{"compound": "BaAl2TiO6", "space_group": "R-3", "method": "rigid-ion Morse (force field)", "lowest optical-branch frequency at the BZ center (negative for an imaginary mode) [cm^-1]": 77.40}
{"compound": "La2CoAgGa", "space_group": "P4/mmm", "method": "DFT (r2SCAN)", "volume [Å3/atom]": 25.3}
{"compound": "hexagonal CaHgGe", "space_group": "No. 186", "method": "DFT (r2SCAN)", "heat of formation [eV atom⁻¹]": -0.55}
{"compound": "monoclinic InTa(PO4)2(SO4)", "space_group": "No. 9", "system": "hole trapped by its own lattice distortion", "method": "DFT (r2SCAN)", "polaron binding energy [eV]": 1.09, "height of the level above the top of the valence band [eV]": 2.47, "lattice distortion energy [eV]": 1.38}
{"compound": "hexagonal TaWV2S8", "space_group": "No. 187", "system": "neutral S vacancy (site 4 of 4), 36-atom cell", "method": "PBEsol+DMFT", "highest long-lived on-site d-electron moment in the paramagnetic (PM) phase [Bohr magnetons]": 0.573, "largest instantaneous d-shell magnetic moment [Bohr magnetons]": 1.841}
{"compound": "tetragonal Nb4O5", "space_group": "No. 137", "measured": "volume = 11.83 Å³/atom (diffraction)", "method": "DFT (r2SCAN)", "volume [Å3/atom]": 11.9}
{"compound": "AgIn0.65Al0.35Te2", "space_group": "I-42d", "system": "random alloy", "method": "hybrid DFT (HSE06)", "calculated band-gap energy (incl. SOC) [eV]": 1.14, "calculated bandgap bowing coefficient b [eV]": 0.30}
{"compound": "orthorhombic Ca2Au4ZnGaIn2", "space_group": "No. 21", "system": "on the lattice of Ba2Au4ZnGaIn2", "method": "DFT (r2SCAN)", "remark": "without LO-TO splitting", "highest optical phonon frequency at Γ [cm^-1]": 147}